DFT results

With DFT (r2SCAN), we obtain for DyPt₈P₂ (space group C2/m) a formation energy per atom of -0.7 eV/atom.

Calculations on Zr₂NTe (space group P6₃/mmc) with DFT-PBEsol yield a formation energy per atom of -1.3 eV/atom.

With DFT-PBEsol, we obtain for RbTlS (space group R3m) a formation energy per atom of -0.7 eV/atom.

Calculations on CH6CaN2O10Re2 (space group P-1) with r²SCAN+rVV10 yield a formation energy per atom of -1.4 eV/atom.

With DFT (r2SCAN), we obtain for AgAu₅Zn (space group P4/mmm) a formation energy per atom of -0.1 eV/atom.

With vdW-DF2, we obtain for wurtzite zinc oxide a formation energy per atom of -1.7 eV/atom. Measurements on ZnO (P63mc) find a formation enthalpy of -348.28 kJ/mol, or -1.8048 eV/atom (298.15 K).

With SevenNet-0 (machine-learned potential), we obtain for MgSc₆Ir₅ (space group Immm) a formation energy per atom of -0.9 eV/atom.

With DFT (r2SCAN), we obtain for RaAlSi₄O₃N₅ (space group Cmc2₁) a formation energy per atom of -2.0 eV/atom.

Calculations on TaVSn₂Se₈ (space group P1̄) with r²SCAN+rVV10 yield a formation energy per atom of -0.6 eV/atom.

Calculations on NaSe₃ (space group Imm2) with MS0 (remark: doubtful: it includes the strain energy of another functional's geometry) yield a formation energy per atom of -0.4 eV/atom.

With DFT (r2SCAN), we obtain for La2CuPdO6 (space group R-3) a formation energy per atom of -2.2 eV/atom.

With optB88-vdW, we obtain for B2 ruthenium aluminide a formation energy per atom of -0.6 eV/atom. In experiments on RuAl (Pm-3m), the formation enthalpy is -124 kJ/mol, or -0.643 eV per atom (by direct synthesis calorimetry).

With MACE-MPA-0 (machine-learned potential), we obtain for YZr₃Al₈ (space group R3m) a formation energy per atom of -0.5 eV/atom.

With vdW-DF, we obtain for La₃Zn₂Sn₂ (space group Immm) (remark: doubtful: it includes the strain energy of another functional's geometry) a formation energy per atom of -0.6 eV/atom.

With r²SCAN+SOC, we obtain for MgZnSn2P3Sb (space group P1) a formation energy per atom of -0.3 eV/atom.

With rev-vdW-DF2, we obtain for Ag2InGaSSe3 (space group P1) (remark: doubtful: it includes the strain energy of another functional's geometry) a formation energy per atom of -0.4 eV/atom.

With DFT (r2SCAN), we obtain for CaY2GaO (space group P4/mmm) a formation energy per atom of -1.5 eV/atom.

Calculations on SrRh2 (space group P63/mmc) with hybrid DFT (HSE06) (remark: doubtful: it includes the strain energy of another functional's geometry) yield a formation energy per atom of -0.3 eV/atom.

With DFT (r2SCAN), we obtain for Ni₂PdB (space group Cmcm) a formation energy per atom of -0.2 eV/atom.

With DFT (r2SCAN), we obtain for LaSbS₃ (space group Pnma) a formation energy per atom of -1.4 eV/atom.

With r²SCAN+rVV10, we obtain for C₁₄H₁₇NO₃S (space group P2₁) a formation energy per atom of -0.2 eV/atom.

With DFT (r2SCAN), we obtain for CoSc₂VN₄ (space group P2₁/c) a formation energy per atom of -1.3 eV/atom.

Calculations on RbAsIF₃ (space group P1̄) with DFT (r2SCAN) yield a formation energy per atom of -2.1 eV/atom.

Calculations on Ba2TmSbO6 (space group Fm-3m) with DFT (r2SCAN) yield a formation energy per atom of -3.0 eV/atom.